Computed values

We ran LDA+U on a 2D form of CoO2 (bilayer, 0° twist, O atop Co) and found that its largest local magnetic moment (spin contribution) is 1.078 μB.
We ran r2SCAN meta-GGA on Ba3MnPtO6 (R-3c, no. 167) and found that its largest local magnetic moment (spin contribution) is 4.490 μB.
We ran PBE+U on CaMn3Co4O12 (Im-3) and found that its largest local magnetic moment (spin contribution) is 3.950 μB.
In the lab, Co2FeSi (Fm-3m) shows an ordered moment of 2.6 μB (L2_1 full Heusler, for Fe, 300 K, XMCD at L2). When L21 Co2FeSi is calculated with DFT-LDA, the largest local magnetic moment (spin contribution) is 2.563 μB.
We ran PBEsol+U on NiCrO4 (Pnma, no. 62) and found that its largest local magnetic moment (spin contribution) is 1.705 μB.
We ran PBE+U on Sr3CoSb2O9 (Immm, no. 71) and found that its largest local magnetic moment (spin contribution) is 2.680 μB.
We ran GGA-PBE on Sc3Ni4Ge4 (Immm, no. 71) and found that its largest local magnetic moment (spin contribution) is 0.000 μB.
When Y2MnFeO6 (P-6m2) is calculated with HSE06 hybrid DFT (remark: not the ground state), the largest local magnetic moment (spin contribution) is 3.872 μB.
We ran PBE+D3 on BaCuB2O5 (C2, no. 5) and found that its largest local magnetic moment (spin contribution) is 0.600 μB.
When NaVSiO4 (Cmcm, no. 63) is calculated with r2SCAN meta-GGA, the largest local magnetic moment (spin contribution) is 1.860 μB.
When ScGdO3 (P3m1, no. 156) is calculated with HSE03, the largest local magnetic moment (spin contribution) is 6.837 μB.
We ran HSE06 hybrid DFT on GdErV2O8 (I-4m2) and found that its largest local magnetic moment (spin contribution) is 6.892 μB.
When half-Heusler TbNiSb (F-43m, no. 216) is calculated with HSE03, the largest local magnetic moment (spin contribution) is 6.033 μB.
We ran PBE+U on Ca2NiAlO5 (Ima2, no. 46) and found that its largest local magnetic moment (spin contribution) is 1.490 μB.
When a 2D form of Cr2AsPS8 is calculated with LAK, the largest local magnetic moment (spin contribution) is 2.989 μB.
In the lab, SrMnO3 (Pm-3m) shows an ordered moment of 2.6 μB (for Mn, 77 K, neutron diffraction). We ran DFT-LDA on SrMnO3 (P6_3/mmc, no. 194) and found that its largest local magnetic moment (spin contribution) is 2.564 μB.
We ran r2SCAN meta-GGA on Rb4Mn3O6 (P-1) and found that its largest local magnetic moment (spin contribution) is 3.530 μB.
When CuAl2O4 (Fd-3m) is calculated with DFT-LDA, the largest local magnetic moment (spin contribution) is 0.621 μB.
We ran r2SCAN meta-GGA on RbInNi2F10 (Pmma, no. 51) and found that its largest local magnetic moment (spin contribution) is 2.120 μB.
Measurements on KNiF3 (Pm-3m) find an ordered moment of 2.2 μB (perovskite, for Ni). When cubic perovskite KNiF3 is calculated with GGA-PBEsol, the largest local magnetic moment (spin contribution) is 1.522 μB.
We ran GGA-PBE on the Cd_Al defect (site 1 of 2) in ScInAl2O6 (R3, no. 146) (1/8 substitution) and found that its largest local magnetic moment (spin contribution) is 0.084 μB.
We ran GGA-PBEsol on a neutral Sc vacancy (site 2 of 2) in Sc2GaAlN4 (I-4) (32-atom cell) and found that its largest local magnetic moment (spin contribution) is 0.154 μB.
When MnSe (R-3m, no. 166) is calculated with DFT-LDA, the largest local magnetic moment (spin contribution) is 4.417 μB.
When Ag2Mn2O3 (P43212) is calculated with PBE+U, the largest local magnetic moment (spin contribution) is 4.540 μB.
As measured, unstrained NiF2 (tetragonal, P42/mnm) has an ordered moment of 2 μB (for Ni, 23 K). We ran GGA-PBEsol on rutile NiF2 (biaxial ε_∥ = -0.8%, (001) plane) and found that its largest local magnetic moment (spin contribution) is 1.613 μB, its total energy per atom referenced to zero strain is 0.953 meV atom⁻¹ and its average in-plane normal stress (+ tensile, − compressive) is -1.417 GPa.
When HgMnSSe (Cm, no. 8) (biaxial ε_∥ = +1.5%, (001) plane) is calculated with DFT-LDA, the largest local magnetic moment (spin contribution) is 3.971 μB.
We ran GGA-PBEsol on Ti3VO8 (Cmmm, no. 65) and found that its largest local magnetic moment (spin contribution) is 0.823 μB.
When CdPb3Cu2O6 (P4mm, no. 99) is calculated with DFT-LDA (remark: doubtful), the largest local magnetic moment (spin contribution) is 0.001 μB.
Experiment gives La2TiNiO6 (P21/c) an ordered moment of 2.05 μB (for Ni, 1.5 K, neutron powder diffraction). We ran r2SCAN+rVV10 on La2TiNiO6 (Fm-3m) and found that its largest local magnetic moment (spin contribution) is 1.629 μB.
We ran GGA-PBEsol on ZnCdCr4S8 (F-43m) and found that its largest local magnetic moment (spin contribution) is 2.737 μB.
We ran GGA-PBEsol on a sheet of Mn2P2SeS5 (remark: not the ground state) and found that its largest local magnetic moment (spin contribution) is 4.112 μB.
When MgCdV3O8 (P63mc) is calculated with r2SCAN meta-GGA, the largest local magnetic moment (spin contribution) is 1.020 μB.